Calculated properties

| crystal | space group | theory | result | experimental value |
|---|---|---|---|---|
| Cs$_3$Ca$_2$Br$_7$ | I4/mmm, tetragonal | r2SCAN+rVV10 | largest Brillouin figure n⁷p²/ρv 248 10⁻⁹ m² s/kg; change of the mean refractive index with pressure 25.46 10⁻³ per GPa; largest acousto-optic figure of merit for longitudinal sound 18.88 10⁻¹⁵ s³/kg | - |
| rock-salt KBr | Fm-3m | HSE06@PBE | computed band gap 5.62 eV | band gap 7.4 eV |